KPu(AsO4)2 [C2/m]; r²SCAN; calculated minimum direct band gap: 1.02 eV
Pmc21 AlInN2(100) [wurtzite (11-20)]/Fm-3m CaF2(110); r²SCAN+rVV10; work of separation W_sep: 1.30 J/m2; shortest film–substrate distance: 1.79 Å; interface dipole (ID): 3.16 eV
PbO2 [I4/m], -1.5% uniaxial strain along [110]; r²SCAN; V/N: 17.6 Å³ per atom; vs measured: unstrained PbO2 (P42/mnm): volume 13.87 Å³/atom (diffraction)
Zr3Al4C6 [R-3m]; HSE; calculated bandgap: 0.00 eV
monoclinic V2O3, start: r²SCAN; spin-polarised G0W0 from r²SCAN (with PBEsol+U's spin-orbit coupling added); energy separation between spin-up and spin-down conduction band minima from single-shot GW on r2SCAN with SOC: 0.00 eV; r2SCAN+G0W0+SOC separation between the conduction band edge and the lowest unoccupied d state: 0.00 eV
ThZr2F12 [C2/m], electrons; HSE06 + spin-orbit coupling; thermoelectric power (TEP) at 900 K with doping of 1e+18 per cubic centimetre: -744 μV/K; thermoelectric power (TEP) at 900 K with doping of 1e+19 per cubic centimetre: -546 μV/K; thermoelectric power (TEP) at 900 K with doping of 1e+20 per cubic centimetre: -347 μV/K; thermoelectric power (TEP) at 900 K with doping of 1e+21 per cubic centimetre: -150 μV/K
calcio-olivine (Ca2SiO4), calcium-site vacancy (V(Ca)), site 4a at 0 0 0; HSE; E_ZPL (electron capture, initial charge -1): 4.40 eV; Franck-Condon shift d_FC for capture of an electron by a center of charge -1: 1.30 eV; mean phonon energy ħω for electron capture at q = -1: 69 meV; lower bound to the Huang-Rhys S factor for electron capture at a centre in charge state -1: 18.7; classical barrier height E_b for radiationless electron capture at defect charge -1: 1.86 eV; free-to-bound emission peak (radiative electron capture, initial q = -1): 3.10 eV
CrNi4 [I4/m]; HSE; electronic DOS in a window of about ±0.2 eV centered on the Fermi energy: 0.645 states/eV per atom; G_Hill: 91.40 GPa; VRH-averaged elastic modulus E: 243.4 GPa; elastic modulus C11: 334.4 GPa; elastic modulus C12: 161.4 GPa; elastic modulus C13: 216.6 GPa